Simulation summary

BaIr2Si [P4mm]
functional: r2SCAN
calculated VBM–CBM gap: 0.00 eV

TaRhB [Cmcm]
functional: r2SCAN
volume per atom: 12.2 Å^3/atom

CoNiGa2 [Fm-3m]
functional: r2SCAN
D_calc: 8.94 g cm⁻³
decomposition energy ΔEd (compound minus competing phases): 33 meV per atom
E_coh: 4.05 eV/atom
density of states at the Fermi energy: 0.23 per eV per atom

LiIrGe [Pnma], no spin
functional: r2SCAN
heat of formation: -0.48 eV/atom

MoMn2FeB [Cmcm]
functional: r2SCAN
D_calc: 7.51 g cm⁻³
decomposition energy ΔEd (compound minus competing phases): 54 meV per atom
E_coh: 4.78 eV/atom
density of states at the Fermi energy: 0.52 per eV per atom

CsPaO3 [Pm-3m]
functional: r2SCAN
volume per atom: 17.4 Å^3/atom

fluorite-type titanium hydride, -1.5% (001) biaxial strain
functional: PBEsol
D_calc: 3.946 g cm⁻³
average nearest-neighbor distance: 1.897 Å
minimum distance from Ti to its nearest neighbors: 1.897 Å
maximum first-shell Ti–neighbour separation r_max: 1.897 Å
strain component in the direction normal to (001): 3.264 %
experiment: unstrained TiH2 (fcc, Fm-3m): density 3.738 g/cm³ (X-ray density)

beta-SrCN2 [R-3m], +0.8% biaxial strain in the (0001) plane
functional: PBEsol
lowest zone-centre optic mode frequency (negative when imaginary): 198.6 cm^-1

Na2Au2In [P-3m1]
functional: r2SCAN
D_calc: 7.87 g cm⁻³
E_coh: 2.59 eV/atom
density of states at the Fermi energy: 0.40 per eV per atom

CsFe2(PO4)2 [I-4]
functional: r2SCAN
calculated VBM–CBM gap: 0.00 eV

klockmannite copper(II) selenide, initially P63/mmc
functional: MACE-MPA-0 (machine-learned potential)
volume per atom: 20.6 Å^3/atom
experiment: volume 19.31 Å³/atom (diffraction)

dicalcium nitride [P63/mmc]
functional: r2SCAN+rVV10
D_calc: 2.17 g cm⁻³
decomposition energy ΔEd (compound minus competing phases): 14 meV per atom
E_coh: 3.99 eV/atom
density of states at the Fermi energy: 0.26 per eV per atom

scandium monoselenide [Fm-3m], fixed LaSe cell
functional: PBEsol
N(E) within ~0.2 eV of EF: 1.057 states/eV per atom
mean Fermi speed: 4.132 10⁵ m/s

LiZn2BO4 [Pmn21]
functional: r2SCAN
high-frequency dielectric constant ε∞ (r2SCAN): 3.35

CdSb2S4 [R-3m]
functional: r2SCAN+rVV10
total magnetic moment per atom: 0.00 Bohr magnetons per atom

Sc4CSb2 [I4/mmm]
functional: r2SCAN
D_calc: 4.93 g cm⁻³
E_coh: 5.11 eV/atom
density of states at the Fermi energy: 0.70 per eV per atom